{"formula": "Pt (Fm-3m, 273 K)", "source": "experimental", "linear thermal expansion coefficient [10⁻⁶/K]": 8.862}
{"formula": "Sb2O3 (Fd-3m, powder, 300 K)", "source": "experimental", "linear thermal expansion coefficient [10⁻⁶/K]": 14.9}
{"formula": "Co2CuO4 (Fd-3m, 298 to 1073 K)", "source": "experimental", "linear thermal expansion coefficient [10⁻⁶/K]": 11.4}